Computed values

Rb<sub>2</sub>Cu<sub>2</sub>TiS<sub>4</sub> [P4<sub>2</sub>/mcm]
functional: LDA
calculated widest gap near the Fermi level: 1.596 eV
calculated gap between filled and empty levels: 1.596 eV
experiment: band gap 2.19 eV (optical absorption)

ZrTiSnSe<sub>6</sub> [P3m1]
functional: HSE06+D3(BJ)
calculated widest gap near the Fermi level: 0.417 eV
calculated gap between filled and empty levels: 0.417 eV

ordered Ge<sub>1.5</sub>Si<sub>1.5</sub>N<sub>4</sub> [P-6]
functional: HSE06
calculated widest gap near the Fermi level: 4.866 eV
calculated gap between filled and empty levels: 4.866 eV

InSb<sub>2</sub>O<sub>4</sub>Br [P4/mmm], neutral Va<sub>Br</sub>, supercell size: 32 atoms
functional: r2SCAN+rVV10
calculated widest gap near the Fermi level: 1.092 eV
calculated gap between filled and empty levels: 0.000 eV

SrTaNO<sub>2</sub> [I4cm], Ba<sub>Sr</sub>, 1 out of 8
functional: r2SCAN+D3(BJ)-ATM
calculated widest gap near the Fermi level: 1.824 eV
calculated gap between filled and empty levels: 1.824 eV
experiment: undoped SrTaNO2 (I4/mcm): band gap 2.1 eV

K2NiF4-type Ca2SiO4 [I4/mmm]
functional: r2SCANh
calculated widest gap near the Fermi level: 5.867 eV
calculated gap between filled and empty levels: 5.867 eV

K<sub>2</sub>H<sub>2</sub>FeOF<sub>5</sub> [C2/c], Ca<sub>K</sub>, 1 out of 8
functional: PBEsol
calculated widest gap near the Fermi level: 1.309 eV
calculated gap between filled and empty levels: 0.000 eV

Ga<sub>6</sub>NP<sub>5</sub> [C222], neutral P<sub>i</sub>, supercell size: 24 atoms
functional: HISS
calculated widest gap near the Fermi level: 1.403 eV
calculated gap between filled and empty levels: 1.403 eV
net spin moment of the cell: 1 μB
largest spin moment on one atom: 0.152 μB

Mg<sub>2</sub>Cd<sub>2</sub>Se<sub>3</sub>Te [Cm]
functional: rVV10
calculated widest gap near the Fermi level: 0.853 eV
calculated gap between filled and empty levels: 0.853 eV

Al<sub>4</sub>GeSiO<sub>10</sub> [Amm2], neutral Va<sub>Al</sub> (site 1 of 2), supercell size: 48 atoms
functional: HSE06
remark: doubtful
calculated widest gap near the Fermi level: 3.591 eV
calculated gap between filled and empty levels: 1.208 eV
net spin moment of the cell: 1 μB
largest spin moment on one atom: 0.686 μB

SC16 gallium arsenide, Bi<sub>Ga</sub>, 1 out of 16
functional: HISS+SOC
calculated widest gap near the Fermi level: 0.619 eV
calculated gap between filled and empty levels: 0.619 eV
experiment: undoped GaAs (zincblende, F-43m): band gap 1.43 eV

SrLa<sub>2</sub>ZrO<sub>6</sub> [R3]
functional: r2SCAN
calculated widest gap near the Fermi level: 4.704 eV
calculated gap between filled and empty levels: 4.704 eV

Al<sub>3</sub>PSb<sub>2</sub> [P3m1]
functional: LDA
calculated widest gap near the Fermi level: 0.209 eV
calculated gap between filled and empty levels: 0.209 eV

2H-copper aluminum oxide [P6<sub>3</sub>/mmc], Ag<sub>Cu</sub>, 1 out of 8
functional: HSE06
calculated widest gap near the Fermi level: 3.287 eV
calculated gap between filled and empty levels: 3.287 eV

FeSO4 [Pmn21], neutral O vacancy (site 2 of 3), 24-atom cell
functional: PBEsol
remark: not the ground state; doubtful
calculated widest gap near the Fermi level: 1.081 eV

Cd4SSe3 [P3m1]
functional: r2SCAN+rVV10
calculated widest gap near the Fermi level: 1.103 eV
calculated gap between filled and empty levels: 1.103 eV

ordered InSe<sub>0.5</sub>S<sub>0.5</sub> [P6<sub>3</sub>mc], Al<sub>In</sub> (site 1 of 4), 1 out of 24
functional: HSE06+D3(BJ)
calculated widest gap near the Fermi level: 1.484 eV
calculated gap between filled and empty levels: 1.484 eV

NaTl2AlF6 [Fm-3m], Zn substituting for Tl, 1 in 8
functional: HSE06
calculated widest gap near the Fermi level: 2.741 eV
calculated gap between filled and empty levels: 1.899 eV
net spin moment of the cell: 1 μB
largest spin moment on one atom: 0.338 μB

Cd<sub>2</sub>Zn<sub>2</sub>Se<sub>3</sub>Te [Pm]
functional: HSE06
calculated widest gap near the Fermi level: 1.319 eV
calculated gap between filled and empty levels: 1.319 eV

In2AlN3 [P3m1], neutral N vacancy (site 4 of 6), 36-atom cell
functional: r2SCAN
calculated widest gap near the Fermi level: 0.709 eV
calculated gap between filled and empty levels: 0.000 eV